DFT results

Within PBEsol, Al₃NiRu₂ [P-3m1, no. 164] is found to have a mean atomic volume of 13 Å³ per atom.

NaO₆TaYb₃ [R-3c, no. 167] (treated as non-magnetic) was studied in r²SCANh, where its mean atomic volume equals 13 Å³ per atom.

Within PBEsol, K₂S [Fm-3m, no. 225] is found to have a mean atomic volume of 33 Å³ per atom. As measured, it has a volume of 33.65 Å³/atom (diffraction).

LaMg₃ [Fm-3m, no. 225] was studied in r2SCAN, where its mean atomic volume equals 26 Å³ per atom. When it is measured, the volume is 26.29 Å³/atom (diffraction).

Within r²SCANh, chalcopyrite MgP₂Si is found to have a mean atomic volume of 21 Å³ per atom. In experiments on it, the volume is 20.65 Å³/atom (diffraction).

Within r2SCAN, AlGeSr [P-6m2, no. 187] is found to have a mean atomic volume of 25 Å³ per atom.

Within r2SCAN, Hf₄O₁₃Ta₂ [Ima2, no. 46] is found to have a mean atomic volume of 11 Å³ per atom.

Within r2SCAN, S₄ScTa [C2, no. 5] is found to have a mean atomic volume of 23 Å³ per atom.